Simulation summary

Formula, Space group, System, Method, Remark, Result, measured
ThMn6Ga2Sn4, P6/mmm, -, r2SCAN, -, compression modulus 76 GPa, -
SrTeO4 (strontium tellurate), Pbcn, -, r2SCAN, -, ε_s 9.3, -
HfNi3Zn9, C2/m, -, r2SCAN, -, d_NN(Ni–Zn) 2.42 Å; d_NN(Hf–Zn) 2.90 Å, -
Pd3Bi2Se, C2/c, -, r2SCAN, -, "absorption cross section per particle volume (C_abs/V) for a small sphere immersed in water, 400 to 700 nm 14 μm²/μm³; absorption cross section per particle volume (C_abs/V) for a small sphere immersed in water, 700 to 1350 nm 3.4 μm²/μm³", -
TiMoBi, Cmcm, -, r²SCAN+rVV10, -, energy cost of exfoliation per unit area (ΔE_exf) 30.0 meV/Å²; energy of exfoliation 55 meV/atom; exfoliation energy for a more favorable stacking order 34.5 meV/Å²; N(E_F) of the monolayer 0.87 per eV per atom; monolayer work function 4.01 eV, -
NdSb(100)/CaO(100) interface, -, -, r²SCAN+rVV10, -, minimum atom–atom distance between film and substrate 2.34 Å; interface dipole 1.67 eV, -
LaY2Sn, P4/mmm, -, r2SCAN, -, avg. Bader vol. (La) 29.2 Å3; avg. Bader vol. (Y) 23.2 Å3; avg. Bader vol. (Sn) 43.8 Å3, -
RbBaUI6, P-31c, -, r²SCAN+U, -, DOS-weighted average of E − E_VBM over occupied U 5f states -0.07 eV; number of 5p electrons per iodine atom in filled states 5.5; DOS-weighted average of E − E_VBM over occupied I 5p states -2.34 eV, -
In in Pd at 550 K, -, -, r2SCAN, -, segregation free energy at grain boundaries (ΔF_seg) -0.092 eV; segregation energy at the most favourable site -0.151 eV; volume change per solute atom 3.927 Å3, -
P-3m1 Ta2C(0001) on R3m InSe(0001), -, -, r²SCAN+rVV10, -, minimum atom–atom distance between film and substrate 2.52 Å; interface dipole -0.06 eV, -
YAcO2S, P4mm, -, r2SCAN, -, electric field gradient V_zz at Y 7.44 ×10²¹ V/m²; asymmetry parameter η of the Y EFG tensor 0.00; electric field gradient V_zz at Ac 21.4 ×10²¹ V/m²; asymmetry parameter η of the Ac EFG tensor 0.00; electric field gradient V_zz at O 0.76 ×10²¹ V/m²; asymmetry parameter η of the O EFG tensor 0.12, -
Y4GeO8, Pnma, "substitutional chlorine on the oxygen site, site 4c at 0.12 0.25 0.78, in the growth that favours it most", r²SCAN with HSE06 band edges, -, defect formation energy at the valence band maximum (q = +1) -0.32 eV; defect formation energy at the valence band maximum (q = -1) 6.81 eV, -
Ba2BiNbO6, R-3, -, r2SCAN, -, mean atomic volume 15.8 A^3/atom, -
Eu2PI, R-3m, -, r²SCAN+rVV10, -, computed E_g (insulating spin channel) 1.81 eV, -
SrRhPdSi2, I-4m2, -, r2SCAN, -, electric field gradient V_zz at Sr -2.68 ×10²¹ V/m²; asymmetry parameter η of the Sr EFG tensor 0.00; size of the Sr NMR quadrupolar coupling C_Q 19.8 MHz; maximum strontium nuclear quadrupole resonance (NQR) frequency 3.30 MHz; electric field gradient V_zz at Rh -4.24 ×10²¹ V/m²; asymmetry parameter η of the Rh EFG tensor 0.00, -
TiNb6Pt, Amm2, -, r2SCAN, -, "ħω_p (intraband, unscreened) 5.09 eV; lowest principal unscreened plasma frequency 4.72 eV; energy of the lowest-lying plasmon 12.56 eV; −ε_1/ε_2 at 633 nm 0.51; fraction of incident sunlight absorbed by an opaque specimen 30 %; visible transmittance T_vis at a film thickness of 10 nm 18 %", -
Mg3CuAg2In3, P-62m, -, r2SCAN, -, size of the In NMR quadrupolar coupling C_Q 125 MHz; maximum indium nuclear quadrupole resonance (NQR) frequency 20.8 MHz, -
CrMnAl, I4mm, -, TM, -, formation energy from the elements -0.20 eV per atom, -
GeSCl2, Pnna, -, r²SCAN+rVV10, -, formation energy from the elements -0.86 eV per atom, -
Sc3Ni8Pd, R3m, -, r²SCAN + SOC, -, m_L(Pd) with spins along the c direction 0.005 μB; μ_orb of Pd (spins ∥ a) 0.006 μB, -
CaCu2Al2, I4/mmm, -, r2SCAN, -, formation energy from the elements -0.22 eV per atom, -
BaInI3, Pnma, -, "r²SCAN+U ΔSCF, scaled to measurement", -, predicted lowest Ce³⁺ 4f → 5d excitation energy 3.15 eV, -
CaBi2O4, C2/c, interstitial calcium, r²SCAN with HSE06 band edges, -, ZPL position for hole capture by a center of charge 0 3.01 eV; relaxation energy for hole capture in charge state 0 0.67 eV; mean phonon energy E_ph for capture of a hole by the 0 charge state 35 meV; luminescence peak if a centre of charge 0 captures a hole radiatively 2.34 eV, -
TlNiO3 (thallium nickelate), Pnma, (100) facet, r2SCAN, -, work function Φ 6.12 eV, -
interface between Ag(001) and CaMoO4(001), -, -, r²SCAN+rVV10, -, equilibrium interfacial distance d_0 2.38 Å, -
V2O3, Iba2, "(011) surface, ending in VO2 over V2O2, from the bulk band edges", r²SCAN+U, -, surface electron affinity χ 3.39 eV, -
CsNa4Hg3F12, Im-3, -, r2SCAN, -, DOS at E_F with SOC 0.75 per eV per atom, -
Nb12RuSn3, Pmmm, -, r2SCAN, -, DOS at E_F with SOC 0.79 per eV per atom, -
LaIrSi3, I4mm, -, HSE06, -, mean atomic volume 17.9 A^3/atom, volume = 18.04 Å³/atom (diffraction)
ScCo2NiB, P4/mmm, -, r2SCAN, -, net magnetic moment μ 0.00 μB per atom, -
I4/mcm W2B(001) on Pm-3m SrTiO3(100), -, -, r²SCAN+rVV10 with HSE06 band edges, this method failed a lab check: a barrier's change between two metals on one substrate, electron Schottky barrier 0.823 eV; hole Schottky barrier 2.51 eV, -
SrCu2O3, Cmmm, "neutral strontium vacancy, Sr-rich", r2SCAN, -, energy of formation 7.28 eV, -